First-principles data

zircon-type ZrSiO₄, tantalum interstitial migration, charge state +2, unpaired electrons: 1; HSE; [0 0 1] migration barrier: 0.35 eV
V₂Fe₂Co in Cmc2₁, #36; r²SCAN with spin–orbit coupling; spin contribution to the magnetization: 0.59 T
UNi2Ge2 in I4/mmm, +3% biaxial strain in the (100) plane; SCAN+rVV10; DOS within ~0.4 eV of EF: 1.644 states/eV per atom; largest single-site spin moment (m_max): 2.252 μB
Ti2Mo2C3 in C2/m; r²SCAN; ε2 at 3 eV excluding the intraband (Drude) term: 16; ε2 at 5 eV excluding the intraband (Drude) term: 11
Hf₂GeSiO₈ in C2/m, #12; GGA-PBEsol; total (electronic + ionic) dielectric constant: 23.2
CuVO₂ in C2/m, #12, (001) slab, on: cation; r²SCAN+U (remark: with the H2O split); energy change upon H₂O adsorption on a metal or metalloid ion: -1.37 eV; E_ads(CO) − E_ads(H₂O) on a metal or metalloid ion: -0.30 eV
PtCu₈Au₂ in Immm, #71; r²SCAN; 5d-projected local density of states at the Fermi level per eV per platinum atom: 0.32; 3d-projected local density of states at the Fermi level per eV per copper atom: 0.11; 5d-projected local density of states at the Fermi level per eV per gold atom: 0.072
PtGe(101) grown on ZnAs₂(100); r²SCAN+rVV10 (remark: this method failed a lab check: work of separation); interfacial work of separation: 1.67 J m-2
LiScP₂O₇ in P2₁, #4; r²SCAN; max. EO coefficient rij: 1.88 pm/V; maximum electro-optic figure of merit n³r: 8.20 pm/V; maximum n³r/ε with ε along the applied field: 1.23 pm/V
NaInS2 in I-42d; PET-OMat-S (machine-learned potential); volume: 27.6 A^3/atom [expt.: NaInS2 (R-3m): volume = 20.76 Å³/atom (diffraction)]
Fd-3m Si(100) on C2/m Sc2Si2O7(110), fit 2; r²SCAN+rVV10 with HSE06 band edges; valence band offset (film relative to the substrate): 4.42 eV; conduction band offset (film relative to the substrate): -0.853 eV
Y₂CBr₂ in R3̄m, #166; r²SCAN+rVV10; 11 component of the elastic stiffness tensor in Voigt notation: 135 GPa; 12 component of the elastic stiffness tensor in Voigt notation: 34.6 GPa; 13 component of the elastic stiffness tensor in Voigt notation: 11.0 GPa; 33 component of the elastic stiffness tensor in Voigt notation: 44.0 GPa; 44 component of the elastic stiffness tensor in Voigt notation: 10.2 GPa; 14 component of the elastic stiffness tensor in Voigt notation: -3.0 GPa
C₂₃H₄₅N₃O₃ in P1, #1; HSE; calculated electronic band gap: 6.39 eV
WO₃ in P2₁2₁2₁, #19; r²SCAN; n-type DOS effective mass: 1.6 m_e; electron effective density of states (Nc) at 300 K: 5.1e+19 cm^-3; energy offset of the second conduction band from the first: 0.00 eV; hole effective mass: 3.0 m_e; hole DOS effective mass: 5.8 m_e; valence band effective density of states Nv at 300 K: 3.5e+20 cm^-3
thortveitite-type Ca₂As₂O₇ in C2/m, #12, substitutional tin on the arsenic site (SnAs), 1 of 6 replaced; WC; net μ_spin per cell: 1 μB; largest single-site spin moment (m_max): 0.672 μB
Sr₃CaPa₂P₆ in C2/m, #12; r²SCAN+rVV10 shifted to the HSE06 gap; calculated absorption edge offset above Eg: 0.23 eV; lowest photon energy with direct absorption coefficient α_dir ≥ 10 μm⁻¹: 1.83 eV; direct absorption coefficient at 589 nm: 27 per μm; η_max of an ideal 0.5 μm thick solar cell (direct transitions only): 24.5 %
LuV30C30H in R-3; r²SCAN; volume: 9.1 A^3/atom
zinc blende HgS, -1% uniaxial deformation along [001]; PBEsol+D3 (remark: doubtful: the differences between the cells may be largely numerical noise or rounding; without LO-TO splitting); ω_max(Γ): 218 1/cm [expt.: HgS (F-43m): highest zone-centre phonon = 177 cm⁻¹ (film, optical spectra)]
Zr₂Si(001)/CaO(100) contact; r²SCAN+rVV10 with HSE06 band edges (remark: this method failed a lab check: a barrier's change between two metals on one substrate); Schottky barrier height for electrons: 0.552 eV; Schottky barrier height for holes: 4.76 eV
La4AgN in Pmmn; r²SCAN; L*: 78; redness (a*): -3; CIELAB b*: 9; chroma (C*ab): 10
PdPbBr₆ in R3̄m, #166; r²SCAN+rVV10; formation energy per atom: -0.75 eV atom⁻¹
Ba₃H₂As₄O₁₄ in C2/c, #15; r²SCAN; rigidity modulus: 22.2 GPa; Young's modulus: 57.0 GPa; Poisson ratio: 0.28; mass density: 4.48 g/cc; modulus of hydrostatic compression: 42.4 GPa; A^U: 0.51
BaIr₂P₂ in I4/mmm, #139; r²SCAN; centroid of the Ba-projected phonon DOS: 78 1/cm; centroid of the Ir-projected phonon DOS: 132 1/cm; centroid of the P-projected phonon DOS: 304 1/cm
ZnAlPS in R3m, #160; r²SCAN; longitudinal e_max: 0.22 C/m2; maximum longitudinal piezoelectric strain coefficient: 1.3 pC/N; maximum shear piezoelectric coefficient d: 1.0 pC/N; magnitude of the hydrostatic piezoelectric coefficient dh: 1.4 pC/N; effective g33 along the optimum direction: 16.4 mV m/N; maximum piezoelectric coupling k² for the thickness mode: 0.4 %